Calculations on LiTlO₂ in I4₁/amd with HSE06 hybrid DFT yield a calculated direct band gap of 2.52 eV.

With HSE06 with spin-orbit coupling, we obtain for α-SrAl₂O₄ (geometry optimized with r2SCAN) a calculated direct band gap of 6.04 eV. When it is measured, the band gap is 6.5 eV.

Calculations on C8H8Cl4N4Zn in Cmcm with HSE06 hybrid DFT yield a calculated direct band gap of 4.07 eV and a calculated electronic band gap Eg with SOC included of 4.00 eV.

With HSE06 hybrid DFT, we obtain for RbK₂TeF in P4/mmm a calculated direct band gap of 3.23 eV, a calculated electronic band gap Eg with SOC included of 2.98 eV and a calculated spin-orbit-corrected direct band-gap energy of 2.98 eV.